{"formula": "rutile O2Rh", "xc": "DFT-PBEsol", "frequency of the lowest Γ-point optical mode (negative values denote imaginary frequencies) [cm⁻¹]": 147.8, "coefficient of linear expansion at 300 K averaged over the three principal axes [ppm/°C]": 3.665, "Grüneisen γ(300 K)": 1.008, "Cp at 300 K [J/(mol K)]": 53.34, "absolute entropy at 298.15 K [J/(mol K)]": 46.32, "measured": "standard entropy = 45.12 J/(mol K) (298.15 K, second-law value from solid-state emf at 850-1050 K)"}
{"formula": "BInN2", "sg": "P-4m2", "xc": "DFT-PBEsol", "frequency of the lowest Γ-point optical mode (negative values denote imaginary frequencies) [cm⁻¹]": 242.7, "coefficient of linear expansion at 300 K averaged over the three principal axes [ppm/°C]": 5.589, "α⊥c(300 K) [ppm/°C]": 7.289, "αc at 300 K [ppm/°C]": 2.189, "Grüneisen γ(300 K)": 1.352, "Cp at 300 K [J/(mol K)]": 64.88}
{"formula": "δ-AlHO2", "sg": "Pmn2_1", "xc": "PET-OMAD-S (machine-learned potential)", "frequency of the lowest Γ-point optical mode (negative values denote imaginary frequencies) [cm⁻¹]": 275.7, "coefficient of linear expansion at 300 K averaged over the three principal axes [ppm/°C]": 7.341, "Grüneisen γ(300 K)": 1.263, "Cp at 300 K [J/(mol K)]": 51.84, "absolute entropy at 298.15 K [J/(mol K)]": 33.132, "measured": "AlHO2 (Pnma): linear thermal expansion coefficient = 9.03 10⁻⁶/K (along c, 300 K, XRD by Sugiura et al.); AlHO2 (diaspore, Pnma): standard entropy = 8.43 cal/(mol K) (298.15 K); AlHO2 (diaspore, Pnma): heat capacity = 52.8 J/(mol K) (293 K)"}
{"formula": "KSbO3", "sg": "R-3", "xc": "DFT-PBEsol", "frequency of the lowest Γ-point optical mode (negative values denote imaginary frequencies) [cm⁻¹]": 130.5, "coefficient of linear expansion at 300 K averaged over the three principal axes [ppm/°C]": 11.53, "Grüneisen γ(300 K)": 1.082, "Cp at 300 K [J/(mol K)]": 98.35, "absolute entropy at 298.15 K [J/(mol K)]": 107.80}
{"formula": "half-Heusler NbCoSb", "sg": "F-43m", "xc": "PET-OMAD-S (machine-learned potential)", "frequency of the lowest Γ-point optical mode (negative values denote imaginary frequencies) [cm⁻¹]": 192.3, "coefficient of linear expansion at 300 K averaged over the three principal axes [ppm/°C]": 11.57, "Grüneisen γ(300 K)": 2.336, "Cp at 300 K [J/(mol K)]": 72.72, "absolute entropy at 298.15 K [J/(mol K)]": 103.47}
{"formula": "BiIn4P3", "sg": "P-43m", "xc": "DFT-PBEsol", "frequency of the lowest Γ-point optical mode (negative values denote imaginary frequencies) [cm⁻¹]": 45.02, "coefficient of linear expansion at 300 K averaged over the three principal axes [ppm/°C]": 4.947, "Grüneisen γ(300 K)": 0.602, "Cp at 300 K [J/(mol K)]": 186.56, "absolute entropy at 298.15 K [J/(mol K)]": 298.08}
{"formula": "KS2Y", "sg": "R-3m", "xc": "DFT-PBEsol", "frequency of the lowest Γ-point optical mode (negative values denote imaginary frequencies) [cm⁻¹]": 106.7, "coefficient of linear expansion at 300 K averaged over the three principal axes [ppm/°C]": 14.98, "α⊥c(300 K) [ppm/°C]": 11.84, "αc at 300 K [ppm/°C]": 21.27, "Grüneisen γ(300 K)": 1.359, "Cp at 300 K [J/(mol K)]": 95.08}
{"formula": "C15 ScAl2", "sg": "Fd-3m", "xc": "PET-OMAD-S (machine-learned potential)", "frequency of the lowest Γ-point optical mode (negative values denote imaginary frequencies) [cm⁻¹]": 123.4, "coefficient of linear expansion at 300 K averaged over the three principal axes [ppm/°C]": 10.01, "Grüneisen γ(300 K)": 1.144, "Cp at 300 K [J/(mol K)]": 68.25, "absolute entropy at 298.15 K [J/(mol K)]": 78.57}
{"formula": "Al2NP", "sg": "P3m1", "xc": "PET-OMAD-S (machine-learned potential)", "frequency of the lowest Γ-point optical mode (negative values denote imaginary frequencies) [cm⁻¹]": 144.8, "coefficient of linear expansion at 300 K averaged over the three principal axes [ppm/°C]": 4.935, "α⊥c(300 K) [ppm/°C]": 10.36, "αc at 300 K [ppm/°C]": -5.919, "Grüneisen γ(300 K)": 0.777, "Cp at 300 K [J/(mol K)]": 76.60}
{"formula": "Ga2NP", "sg": "P-4m2", "xc": "DFT-PBEsol", "frequency of the lowest Γ-point optical mode (negative values denote imaginary frequencies) [cm⁻¹]": 126.3, "coefficient of linear expansion at 300 K averaged over the three principal axes [ppm/°C]": 5.528, "α⊥c(300 K) [ppm/°C]": 6.459, "αc at 300 K [ppm/°C]": 3.667, "Grüneisen γ(300 K)": 0.885, "Cp at 300 K [J/(mol K)]": 82.44}
{"formula": "KSnSb", "sg": "P63mc", "xc": "PET-OMAD-S (machine-learned potential)", "frequency of the lowest Γ-point optical mode (negative values denote imaginary frequencies) [cm⁻¹]": 32.42, "coefficient of linear expansion at 300 K averaged over the three principal axes [ppm/°C]": 24.95, "α⊥c(300 K) [ppm/°C]": 11.21, "αc at 300 K [ppm/°C]": 52.45, "Grüneisen γ(300 K)": 1.445, "Cp at 300 K [J/(mol K)]": 75.57}
{"formula": "IrSi3Zr", "sg": "I4mm", "xc": "PET-OMAD-S (machine-learned potential)", "frequency of the lowest Γ-point optical mode (negative values denote imaginary frequencies) [cm⁻¹]": 58.99, "coefficient of linear expansion at 300 K averaged over the three principal axes [ppm/°C]": 15.44, "Grüneisen γ(300 K)": 3.159, "Cp at 300 K [J/(mol K)]": 114.50, "absolute entropy at 298.15 K [J/(mol K)]": 152.40}